1. tetragonal Tl<sub>5</sub>Cu<sub>9</sub>Te<sub>10</sub> (space group I-4): DFT (r2SCAN) volume 25.7 Å³ per atom
2. trigonal CaMg<sub>2</sub>Sb<sub>2</sub> (space group P-3m1): PET-MAD-S 1.6 (machine-learned potential) volume 28.4 Å³ per atom [measured: volume 28.51 Å³/atom (diffraction)]
3. tetragonal InGa<sub>2</sub>PAs<sub>2</sub> (space group I-4m2): DFT (PBEsol) volume 23.5 Å³ per atom
4. rhombohedral Li<sub>3</sub>CuMo<sub>2</sub>O<sub>8</sub> (space group R-3m): DFT (PBEsol) volume 10.7 Å³ per atom